Computed values

compound  symmetry  measured  functional  result
La2CoPdN  P4/mmm  -  DFT-r2SCAN  E above hull 106 meV per atom; atomisation energy per atom 5.14 eV/atom; Fermi-level density of states 0.35 per eV per atom; unrenormalized Sommerfeld coefficient γ_0 4.10 mJ/(mol K²); density 7.66 g/cm^3
Mn2Ni5Zn2  C2/m  -  DFT-r2SCAN  E above hull 89 meV per atom; atomisation energy per atom 3.80 eV/atom; Fermi-level density of states 0.40 per eV per atom; unrenormalized Sommerfeld coefficient γ_0 8.37 mJ/(mol K²); density 8.36 g/cm^3
TiNiRhSn  F-43m  -  DFT-r2SCAN  E above hull 88 meV per atom; atomisation energy per atom 5.06 eV/atom; Fermi-level density of states 0.86 per eV per atom; unrenormalized Sommerfeld coefficient γ_0 8.12 mJ/(mol K²); density 9.12 g/cm^3; ΔH_f (incl. SOC) -0.544 eV/atom
Ba4CuSb3O12  Im-3m  -  DFT-r2SCAN  E above hull 2 meV per atom; atomisation energy per atom 4.90 eV/atom; Fermi-level density of states 0.11 per eV per atom; unrenormalized Sommerfeld coefficient γ_0 5.2 mJ/(mol K²); density 6.90 g/cm^3; ΔH_f (incl. SOC) -2.207 eV/atom
Fe15Ir  Pm-3m  -  DFT-r2SCAN  E above hull 0.0 meV per atom; atomisation energy per atom 4.87 eV/atom; Fermi-level density of states 0.73 per eV per atom; unrenormalized Sommerfeld coefficient γ_0 27.7 mJ/(mol K²); density 8.94 g/cm^3; ΔH_f (incl. SOC) -0.049 eV/atom
Pt3Ga  I4/mcm  Pt3Ga (Pm-3m): formation enthalpy = -165 kJ/mol (powder, direct synthesis calorimetry at 1373 K)  DFT-r2SCAN  E above hull 0.0 meV per atom; atomisation energy per atom 5.45 eV/atom; Fermi-level density of states 0.53 per eV per atom; unrenormalized Sommerfeld coefficient γ_0 5.04 mJ/(mol K²); density 18.16 g/cm^3; ΔH_f (incl. SOC) -0.444 eV/atom
Ga4Bi3As  R3m  -  r2SCAN+rVV10  E above hull 57 meV per atom; atomisation energy per atom 2.91 eV/atom; Fermi-level density of states 0.07 per eV per atom; unrenormalized Sommerfeld coefficient γ_0 1.28 mJ/(mol K²); density 6.97 g/cm^3; ΔH_f (incl. SOC) -0.036 eV/atom
RhPt5  P4/mmm  -  DFT-r2SCAN  E above hull 3 meV per atom; atomisation energy per atom 5.65 eV/atom; Fermi-level density of states 1.47 per eV per atom; unrenormalized Sommerfeld coefficient γ_0 20.76 mJ/(mol K²); density 19.79 g/cm^3; ΔH_f (incl. SOC) -0.014 eV/atom
CrAu14Sn  Amm2  -  DFT-r2SCAN  E above hull 37 meV per atom; atomisation energy per atom 3.42 eV/atom; Fermi-level density of states 0.33 per eV per atom; unrenormalized Sommerfeld coefficient γ_0 12.3 mJ/(mol K²); density 17.13 g/cm^3; ΔH_f (incl. SOC) -0.004 eV/atom
TmNiAl4  Cmcm  -  DFT-r2SCAN  E above hull 1 meV per atom; Fermi-level density of states 0.31 per eV per atom; unrenormalized Sommerfeld coefficient γ_0 4.32 mJ/(mol K²); density 5.57 g/cm^3
Ba2Pd4CuSb3  P-4m2  -  DFT-r2SCAN  E above hull 26 meV per atom; atomisation energy per atom 3.95 eV/atom; Fermi-level density of states 0.48 per eV per atom; unrenormalized Sommerfeld coefficient γ_0 11.4 mJ/(mol K²); density 8.03 g/cm^3; ΔH_f (incl. SOC) -0.750 eV/atom
V6MnGa5  Cmmm  -  DFT-r2SCAN  E above hull 12 meV per atom; atomisation energy per atom 4.08 eV/atom; Fermi-level density of states 0.35 per eV per atom; unrenormalized Sommerfeld coefficient γ_0 9.8 mJ/(mol K²); density 6.96 g/cm^3
Ta6Fe7 mu phase  -  -  DFT-r2SCAN  E above hull 0.0 meV per atom; atomisation energy per atom 6.28 eV/atom; Fermi-level density of states 0.78 per eV per atom; unrenormalized Sommerfeld coefficient γ_0 23.8 mJ/(mol K²); density 13.21 g/cm^3; ΔH_f (incl. SOC) -0.100 eV/atom
La3Al2Ge2  Immm  -  DFT-r2SCAN  E above hull 0.0 meV per atom; atomisation energy per atom 4.63 eV/atom; Fermi-level density of states 0.39 per eV per atom; unrenormalized Sommerfeld coefficient γ_0 6.51 mJ/(mol K²); density 5.57 g/cm^3
Fe15Rh  Pm-3m  -  DFT-r2SCAN  E above hull 3 meV per atom; atomisation energy per atom 4.75 eV/atom; Fermi-level density of states 0.75 per eV per atom; unrenormalized Sommerfeld coefficient γ_0 28.2 mJ/(mol K²); density 8.18 g/cm^3
MgZnAl6  Amm2  -  DFT-r2SCAN  E above hull 57 meV per atom; atomisation energy per atom 3.07 eV/atom; Fermi-level density of states 0.36 per eV per atom; unrenormalized Sommerfeld coefficient γ_0 6.80 mJ/(mol K²); density 3.17 g/cm^3
Nb12AuGa3  Pmmm  -  DFT-r2SCAN  E above hull 37 meV per atom; atomisation energy per atom 5.78 eV/atom; Fermi-level density of states 1.39 per eV per atom; unrenormalized Sommerfeld coefficient γ_0 52.5 mJ/(mol K²); density 9.10 g/cm^3; ΔH_f (incl. SOC) -0.223 eV/atom
MoNiAs  Pnma  -  DFT-r2SCAN  E above hull 81 meV per atom; atomisation energy per atom 4.56 eV/atom; Fermi-level density of states 0.50 per eV per atom; unrenormalized Sommerfeld coefficient γ_0 3.57 mJ/(mol K²); density 9.44 g/cm^3
BaRh3Zn2  P6/mmm  -  DFT-r2SCAN  E above hull 34 meV per atom; atomisation energy per atom 3.90 eV/atom; Fermi-level density of states 0.72 per eV per atom; unrenormalized Sommerfeld coefficient γ_0 10.20 mJ/(mol K²); density 8.84 g/cm^3
SrGa  Cmcm  -  DFT-r2SCAN  E above hull 25 meV per atom; atomisation energy per atom 2.79 eV/atom; Fermi-level density of states 0.80 per eV per atom; unrenormalized Sommerfeld coefficient γ_0 3.78 mJ/(mol K²); density 4.18 g/cm^3
Y2NiRhGa4  Amm2  -  DFT-r2SCAN  E above hull 18 meV per atom; atomisation energy per atom 4.48 eV/atom; Fermi-level density of states 0.51 per eV per atom; unrenormalized Sommerfeld coefficient γ_0 9.68 mJ/(mol K²); density 7.26 g/cm^3
Au7Zn  Fm-3m  -  DFT-r2SCAN  E above hull 20 meV per atom; atomisation energy per atom 3.23 eV/atom; Fermi-level density of states 0.30 per eV per atom; unrenormalized Sommerfeld coefficient γ_0 5.76 mJ/(mol K²); density 17.47 g/cm^3; ΔH_f (incl. SOC) -0.059 eV/atom
Hf5MnSn2  I4/mcm  -  DFT-r2SCAN  E above hull 0.0 meV per atom; atomisation energy per atom 5.54 eV/atom; Fermi-level density of states 0.59 per eV per atom; unrenormalized Sommerfeld coefficient γ_0 11.04 mJ/(mol K²); density 11.75 g/cm^3; ΔH_f (incl. SOC) -0.344 eV/atom
La6InSb2Te3  C2/m  -  r2SCAN+rVV10  E above hull 32 meV per atom; atomisation energy per atom 4.96 eV/atom; Fermi-level density of states 0.38 per eV per atom; unrenormalized Sommerfeld coefficient γ_0 10.8 mJ/(mol K²); density 6.31 g/cm^3; ΔH_f (incl. SOC) -1.538 eV/atom